First-principles data

r²SCAN + SOC predicts that Ag3Bi3SnSe8 (R-3m) (remark: The undoped crystal's own electrons and holes change the coefficient by 10 μV/K or more up to 10¹⁹ per cm³ at 300 K, up to 10²⁰ at 600 K and up to 10²⁰ at 900 K, and the second set's often at heavier doping and lower temperature too. Those values hang on the gap, and on giving electrons and holes the same relaxation time. r2SCAN usually makes a gap too narrow. HSE06 gives these bands a gap of 0.45 eV) has an undoped a-axis Seebeck coefficient at 300 K of 108 μV/K, an undoped a-axis Seebeck coefficient at 600 K of 82 μV/K, an undoped a-axis Seebeck coefficient at 900 K of 80 μV/K, an undoped c-axis Seebeck coefficient at 300 K of 183 μV/K, an undoped c-axis Seebeck coefficient at 600 K of 154 μV/K and an undoped c-axis Seebeck coefficient at 900 K of 145 μV/K.
DFT-r2SCAN predicts that tetragonal cesium strontium fluoride (Cs₂SrF₄) (I4/mmm) (biaxial ε∥ = +0.5%, (001) plane) has a volume per atom of 24 A^3/atom.
r²SCAN+rVV10 gives triclinic rubidium cobalt sulfide (Rb₄Co₂S₅) (P-1) an average Bader charge of Rb of 0.81 e, an average Bader charge of Co of 0.90 e and an average Bader charge of S of -1.01 e.
DFT-r2SCAN predicts that orthorhombic intermetallic SrAgZn (Imm2) has an interband imaginary permittivity ε″ at 0.5 eV of 69, an interband imaginary permittivity ε″ at 0.75 eV of 42, an interband imaginary permittivity ε″ at 1 eV of 25, an interband imaginary permittivity ε″ at 1.25 eV of 22, an interband imaginary permittivity ε″ at 1.5 eV of 21 and an interband imaginary permittivity ε″ at 2 eV of 17.
DFT-r2SCAN predicts that monoclinic Ca₃WO₆ (tricalcium tungstate) (P2₁/c) has a cell parameter a of 5.545 Å, a b of 5.834 Å, a length of lattice vector c of 9.719 Å, a D_calc of 5.127 g/cm^3, an average nearest-neighbor distance of 2.045 Å and a lattice parameter β (conventional cell) of 124.5 deg. When it is measured, a = 5.546, b = 5.809 Å (powder X-ray diffraction, on the paper's own axes).
DFT-r2SCAN gives tetragonal lanthanum nickel copper arsenide (La₂NiCu₃As₄) (P-4m2) an average Bader charge of La of 1.59 e, an average Bader charge of Ni of -0.14 e, an average Bader charge of Cu of 0.03 e and an average Bader charge of As of -0.78 e.
DFT-HSE06 gives a 2D sheet of As₂Se₃ (arsenic triselenide) a calculated width of the largest electronic gap close to EF of 1.245 eV and a calculated energy gap between occupied and unoccupied states of 1.245 eV.
r²SCAN+rVV10 predicts that ZnIBr (Ima2) has an electron m* (∥ a) of 0.47 m₀, an electron effective mass along b of 0.66 m₀ and a me* along c of 0.78 m₀.
PET-OMat-S (machine-learned potential) predicts that orthorhombic intermetallic Sc₆CoZn₅ (Immm) has an incompressibility of 79 GPa.
DFT-r2SCAN gives tetragonal iridium chromium germanide (Ir₂CrGe) (I4/mmm) a magnitude of the spin contribution to the chromium magnetic moment in the presence of SOC of 2.66 Bohr magnetons.
DFT-r2SCAN predicts that Y2Pd2O7 (Fd-3m) has an elastic stiffness C11 of 324 GPa, an elastic stiffness C12 of 138 GPa and an elastic stiffness C44 of 108 GPa.
DFT-r2SCAN predicts that SmPd2Al3 (P6/mmm) has an electron occupation of the 5d subshell per samarium atom of 2.1, a barycentre of the filled part of the Sm 5d band referenced to the Fermi energy of -2.16 eV, an electron occupation of the 4d subshell per palladium atom of 9.3, a barycentre of the filled part of the Pd 4d band referenced to the Fermi energy of -3.68 eV, an electron occupation of the 3p subshell per aluminum atom of 2.3 and a barycentre of the filled part of the Al 3p band referenced to the Fermi energy of -3.21 eV.